Formula, Space group, experiment, Functional, Remark, Result
V2WO6, "P-31m, No. 162", "V2WO6 (P42/mnm): ordered moment = 0.9 μB (for V, neutron powder diffraction)", r2SCAN+U, the magnetic order is undecided, largest atomic moment 1.44 μB; magnetisation 0.00 T
Th2SiN2, I4/mmm, -, r2SCAN meta-GGA, the magnetic order is undecided, largest atomic moment 0.54 μB; magnetisation 0.00 T; size of the spin polarisation at Fermi level 0.00 %; lead of parallel spins over the best other order -2 meV per magnetic atom
WFe5Si2, "P-4m2, No. 115", -, r2SCAN meta-GGA, -, largest atomic moment 2.56 μB; magnetisation 1.36 T; size of the spin polarisation at Fermi level 13 %; lead of parallel spins over the best other order 36.4 meV per magnetic atom
CoPd15Se32, P-1, -, r2SCAN meta-GGA, the magnetic order is undecided, largest atomic moment 1.15 μB; magnetisation 0.01 T; lead of parallel spins over the best other order 0.0 meV per magnetic atom
hexagonal Ni3In, -, -, DFT (PBEsol), the magnetic order is undecided, largest atomic moment 0.19 μB; magnetisation 0.12 T; size of the spin polarisation at Fermi level 64 %; lead of parallel spins over the best other order 1 meV per magnetic atom
bismuth ferrite, "P6_3cm, No. 185", "BiFeO3 (R3c): saturation magnetisation = 0.0146 T (nanostructure, 300 K, weak ferromagnetism, nanocrystalline film, from hysteresis loop); BiFeO3 (R3c): ordered moment = 3.9 μB (for Fe, give or take 0.2, including the spin that spreads onto neighbouring oxygen, at 5 K, by inelastic neutron scattering, on a single crystal)", r2SCAN+rVV10, -, largest atomic moment 3.67 μB; magnetisation 0.00 T; lead of parallel spins over the best other order -214 meV per magnetic atom
FeGaCrO4, "P4_122, No. 91", -, r2SCAN meta-GGA, the magnetic order is undecided, largest atomic moment 3.27 μB; magnetisation 0.16 T; lead of parallel spins over the best other order -44 meV per magnetic atom
MnPd3Zn12, "P4/mmm, No. 123", -, r2SCAN meta-GGA, -, largest atomic moment 3.59 μB; magnetisation 0.18 T; size of the spin polarisation at Fermi level 11 %; lead of parallel spins over the best other order 19 meV per magnetic atom
ScMnGe, "P-62m, No. 189", -, r2SCAN meta-GGA, -, largest atomic moment 3.56 μB; magnetisation 0.00 T; size of the spin polarisation at Fermi level 0.00 %; lead of parallel spins over the best other order -52 meV per magnetic atom
Lu8NiGe3O20, "P1, No. 1", -, r2SCAN meta-GGA, -, largest atomic moment 1.97 μB; magnetisation 0.00 T; lead of parallel spins over the best other order -7 meV per magnetic atom
NiMnFeSb2(PO4)6, "P1, No. 1", -, r2SCAN+U, -, largest atomic moment 4.01 μB; magnetisation 0.00 T; lead of parallel spins over the best other order -1.3 meV per magnetic atom
Nd2N, "R-3m, No. 166", -, r2SCAN+rVV10, 4f moments left out, largest atomic moment 0.07 μB; magnetisation 0.11 T; size of the spin polarisation at Fermi level 13 %
GdV3O9, "C2/c, No. 15", -, r2SCAN+rVV10, the magnetic order is undecided, largest atomic moment 6.85 μB; magnetisation 0.34 T; lead of parallel spins over the best other order 0.0 meV per magnetic atom
Sc5Ge2Te2, "Cmce, No. 64", -, r2SCAN+rVV10, the magnetic order is undecided, largest atomic moment 0.37 μB; magnetisation 0.12 T; size of the spin polarisation at Fermi level 15 %; lead of parallel spins over the best other order 2 meV per magnetic atom
Fe2MoO6, "P2_1/c, No. 14", -, r2SCAN+U, -, largest atomic moment 3.79 μB; magnetisation 0.00 T; lead of parallel spins over the best other order -218 meV per magnetic atom
FeVMoO7, P-1, "ordered moment = 4 μB (for Fe, at 4 K, by neutron diffraction)", r2SCAN+U, -, largest atomic moment 4.01 μB; magnetisation 0.00 T; lead of parallel spins over the best other order -5 meV per magnetic atom